Simulation summary

With r2SCAN, we obtain for MgSn (R-3m) an interband ε2 at 0.5 eV of 2.5, an interband ε2 at 0.75 eV of 4.7, an interband ε2 at 1 eV of 7.5, an interband ε2 at 1.25 eV of 5.4, an interband ε2 at 1.5 eV of 16 and an interband ε2 at 2 eV of 22.
With HSE06, we obtain for cubic Be3 Hg1 S4 (P-43m) a calculated band gap Eg of 3.44 eV.
With r2SCAN+rVV10, we obtain for monoclinic Cs2 Np1 S4 Sn1 (P2/m) a ΔHf of -1.43 eV/atom.
Calculations on orthorhombic Ir1 Sc1 Y1 (Pnma) with r2SCAN yield a ħω_p (intraband, unscreened) of 2.14 eV, a smallest principal Drude plasma energy ħω_p of 1.91 eV, a lowest bulk plasmon energy of 12.84 eV, a fraction of incident sunlight absorbed by an opaque specimen of 49 %, a visible transmittance T_vis at a film thickness of 10 nm of 30 % and a hyperbolic bandwidth of 0.00 eV.
Calculations on interstitial hydrogen diffusion in monoclinic hafnium dioxide (singly positive) with CCSD(T) embedded in RPA+ (remark: this method missed its lab check) yield a migration energy within the (1 0 0) plane of 0.57 eV.
Calculations on PdGeS (Pca21) with r2SCAN + SOC (remark: The undoped crystal's own electrons and holes change the coefficient by 10 μV/K or more up to 10¹⁸ per cm³ at 300 K, up to 10¹⁹ at 600 K and up to 10²⁰ at 900 K, and the second set's often at heavier doping and lower temperature too. Those values, of which some even have their sign reversed, hang on the gap, and on giving electrons and holes the same relaxation time. r2SCAN usually makes a gap too narrow. HSE06 gives these bands a gap of 0.46 eV) yield a Sa (undoped, 300 K) of -204 μV K⁻¹, a Sa (undoped, 600 K) of -130 μV K⁻¹, a Sa (undoped, 900 K) of -99 μV K⁻¹, a b-axis Seebeck coefficient αb (undoped, T = 600 K) of -27 μV K⁻¹ and a b-axis Seebeck coefficient αb (undoped, T = 900 K) of -10 μV K⁻¹.
Calculations on orthorhombic CoSbS (cobalt antimony sulfide) (Pca2_1) with r2SCAN + SOC yield a magnitude of the valence-band spin splitting of 100 meV and a CB spin splitting of 6 meV.
Calculations on rhombohedral Ba1 Ir2 Ni1 (R3m) with r2SCAN yield an incompressibility of 102 GPa.
Calculations on monoclinic B2 Mg3 O8 Pt1 (C2/m) with r2SCAN yield an electron effective mass mn* (density of states) of 17 m₀, a 300 K effective density of conduction-band states NC of 1.7e+21 cm⁻³, an energy offset of the second conduction band from the first of 0.34 eV, a mh of 2.7 m₀, an effective hole mass for density of states calculations of 4.2 m₀ and a hole effective density of states (Nv) at 300 K of 2.2e+20 cm⁻³.
Calculations on monoclinic Fe1 Li2 O4 Ti1 (Cc) with r2SCAN+U yield an E(VB) − E(VB−1) in the spin channel of the valence-band maximum of 0.00 eV.
With r2SCAN with HSE06 band edges, we obtain for Sn_Ti in monoclinic O20 Sn9 Ti1 (C2/m) (under the most favorable growth conditions for the defect) (remark: Its formation energy is below zero at every Fermi level, so either the crystal takes up this defect in bulk, or a competing phase that would limit it isn't listed) a ΔHf (EF = E_VBM + Eg/2) of -0.29 eV.
With r2SCAN, we obtain for monoclinic C1 F1 Th1 (C2/m) an elastic stiffness constant C11 of 184 GPa, an elastic stiffness constant C12 of 80.6 GPa, an elastic stiffness constant C13 of 72.5 GPa, an elastic stiffness constant C22 of 214 GPa, an elastic stiffness constant C23 of 86.5 GPa and an elastic stiffness constant C33 of 191 GPa.
With r2SCAN, we obtain for tetragonal Au1 Ga4 Ni5 (P4/mmm) a ⟨q_Bader⟩(Ni) of -0.22 e, a ⟨q_Bader⟩(Au) of -0.35 e and a ⟨q_Bader⟩(Ga) of 0.36 e.
Calculations on rhombohedral F6 Mn1 Sn1 Tl2 (R-3) with r2SCAN+U yield a net spin moment of 0.00 μB/atom.
Calculations on orthorhombic O3 Sr1 Zn2 (Immm) with r2SCAN (remark: without LO-TO splitting) yield a top zone-centre optical mode of 586 cm⁻¹.
Calculations on F on O's site in ZnSn2O5 (Cmcm) (site 8f at 0 0.05 0.11, in the growth that favours it most) with r2SCAN with HSE06 band edges yield a charge-state +1 formation energy (EF at the VB maximum) of -2.44 eV and a charge-state 0 formation energy (EF at the VB maximum) of 0.28 eV.
With r2SCAN+U, we obtain for trigonal Al4 O9 V2 (P-3c1) (remark: the magnetic order is undecided) a largest atom-resolved magnetic moment of 1.48 Bohr magnetons.
With PET-OMAD-S (machine-learned potential), we obtain for gray antimony (Sb) (ε_biax = -3% in the (10-10) plane) (remark: without LO-TO splitting) a top zone-centre optical mode of 124 cm⁻¹. As measured, unstrained Sb (R-3m) has a highest zone-centre phonon of 150.8 cm⁻¹ (single crystal, 290 K, femtosecond pump-probe reflectivity).
With r2SCAN, we obtain for monoclinic As2 P3 S1 Sc6 (C2/m) a free-carrier plasma frequency of 3.42 eV, a √⟨v_F²⟩ of 7.08 ×10⁵ m/s, a ρ0 × λ of 30.5 ×10⁻¹⁶ Ω m², a minimum plasma frequency of 3.03 eV, a largest intraband plasma frequency of 3.68 eV and a product of resistivity and electron mean free path along the most favourable axis of 26.9 ×10⁻¹⁶ Ω m².
Calculations on trigonal Br6 Cd1 Sr2 (P-3) with r2SCAN+rVV10 shifted to the HSE06 gap yield a zero-frequency electronic refractive index of 1.97, a high-frequency dielectric constant of 3.89, a refractive index at 589 nm of 2.03, a static electronic birefringence of 0.059, a Δn(589 nm) of 0.069 and an Abbe number (νd) of 25.
Calculations on trigonal Ag1 B1 Ti1 (P-3m1) with r2SCAN yield a smallest boron–boron separation d_min of 1.74 Å, a Ti–B nearest-neighbor distance of 2.32 Å and a Ti–Ag nearest-neighbor distance of 2.88 Å.
Calculations on monoclinic Ag1 Na1 Pu1 S3 (P2_1/m) with r2SCAN yield a hole effective density of states (Nv) at 300 K of 5.1e+19 cm⁻³, an E(VB) − E(VB−1) in the spin channel of the valence-band maximum of 0.00 eV and an E_VBM − E_VBM(opposite spin) of 0.28 eV.
With rev-vdW-DF2, we obtain for rhombohedral Nb1 S8 W3 (R-3m) a ΔHf of -0.81 eV/atom.
Calculations on tetragonal MoSi2(001) deposited on orthorhombic HfSi2(010) with r2SCAN+rVV10 yield a shortest nearest-neighbour distance across the interface of 2.49 Å.
With r2SCAN+rVV10 shifted to the HSE06 gap, we obtain for rhombohedral K1 S2 Sm1 (R-3m) a zero-frequency electronic refractive index of 2.16, a high-frequency dielectric constant of 4.69, a refractive index at 589 nm of 2.27, a static electronic birefringence of 0.112, a Δn(589 nm) of 0.141 and an Abbe number (νd) of 15.
With r2SCAN+U, we obtain for orthorhombic F48 Fe15 Mn1 Rb16 (Fmmm) a largest atom-resolved magnetic moment of 4.21 Bohr magnetons, a saturation magnetic polarisation Js of 0.01 T and an energy advantage of parallel spin alignment over the best alternative arrangement of -33 meV per magnetic atom.
With HSE06, we obtain for hexagonal Cu1 Ga1 Zr1 (P6_3/mmc) a ΔHf of -0.48 eV/atom.
Calculations on rhombohedral N7 Y6 Zr1 (R-3) with r2SCAN yield an incompressibility of 182 GPa.
With PBEsol, we obtain for monoclinic F5 Mg1 V1 (C2/c) a V/N of 11.9 Å³/atom.
Calculations on orthorhombic Ba2 F5 O8 Si2 Y3 (Pba2) with r2SCAN yield a high-frequency dielectric constant of 2.89, a lattice contribution to the permittivity ε_latt of 7.85, a refraction index of 1.70, a birefringence δ of 0.038, an electronic zero-frequency reflectivity R(0) of 0.067 and an electronic polarisability of 26.3 Å³ per formula unit.
With r2SCAN, we obtain for the (101) surface plane of tetragonal Ge1 Hf1 S1 (P4/nmm) (top layer S, then Ge) a surface energy σ of 1.13 J m-2.
Calculations on triclinic Cd1 F12 Sb2 (P-1) with r2SCAN+rVV10 yield an electric field gradient (EFG) Vzz at cadmium nuclei of 2.11 ×10²¹ V/m², a cadmium electric field gradient (EFG) asymmetry parameter of 0.87, an electric field gradient (EFG) Vzz at antimony nuclei of 4.36 ×10²¹ V/m², an antimony electric field gradient (EFG) asymmetry parameter of 0.22, a magnitude of the Sb quadrupole coupling constant of 57.3 MHz and a Sb NQR frequency ν_NQR (highest line) of 17.0 MHz.